crystal, space group, system, theory, remark, result, lab value
NaTlO2, R-3m, -2% biaxial strain in the (0001) plane, DFT (PBEsol), -, cell parameter a 3.300 Å; lattice constant c 16.74 Å; D_calc 8.184 g cm⁻³; average distance from each atom to its closest neighbor 2.327 Å; minimum first-shell distance around Na 2.436 Å; longest Na bond length in the first coordination shell 2.436 Å, "unstrained NaTlO2 (α-NaFeO2 type, R-3m): a = 3.35, c = 16.5 Å"
KBaF3, Pm-3m, -, DFT (r2SCAN), -, D_calc 3.04 g cm⁻³; E_coh per atom 4.51 eV per atom, -
L12 Cu3Au, -, -, DFT (PBE), -, formation enthalpy 0.0 eV per atom, formation enthalpy -29 kJ/mol (320 K)
molybdenum(VI) tetrachloride oxide, P-1, -, r²SCAN+D4, -, volume per atom 24 Å³/atom, -
potassium lanthanum sulfide, R-3m, at 1.5 GPa, HSE06@PBE, -, calculated direct band gap 3.762 eV, -
MoTiN2, P-6m2, -, DFT (PBE), doubtful: it includes the strain energy of another functional's geometry, formation enthalpy -1.0 eV per atom, -
gamma-titanium aluminide, -, "+3% biaxial strain in the (001) plane, other dimensions held", EAM (force field), -, E(ε) − E(0) 24.88 meV/atom; mean in-plane normal stress in the tension-positive convention 7.141 GPa, -
Cu2Si2S5, P1, -, HSEsol, -, calculated bandgap 2.8 eV, -
Mn2GeIrO6, R3, -, r²SCAN+U, -, D_calc 7.25 g cm⁻³; ΔE vs. competing phases 75 meV/atom; density of states at the Fermi level 0.28 per eV per atom, -
EuPdAu4, R3m, -, DFT (r2SCAN), -, bulk modulus B_0 117 GPa, -
cesium hexafluorovanadate(V), R-3, -, DFT (r2SCAN), -, D_calc 3.64 g cm⁻³; ΔE vs. competing phases -150 meV/atom; E_coh per atom 4.44 eV per atom, -
B20 PtAl, -, -, PET-OMat-S (machine-learned potential), -, volume per atom 15 Å³/atom, -
K2LiCrCl6, P-3m1, -, DFT (r2SCAN), -, magnetization μ_0M (r2SCAN) 0.00 T, -
TaSiC2, P3m1, -, DFT (LDA), without LO-TO splitting, highest Γ-point phonon frequency 739 cm⁻¹, -
VMnB2, Pmc21, -, DFT (r2SCAN), -, D_calc 6.01 g cm⁻³; ΔE vs. competing phases 50 meV/atom; E_coh per atom 5.71 eV per atom; density of states at the Fermi level 0.31 per eV per atom, -
CeOsSi3, I4mm, -, DFT (PBE), -, magnetization M 0.0 Bohr magnetons per atom, -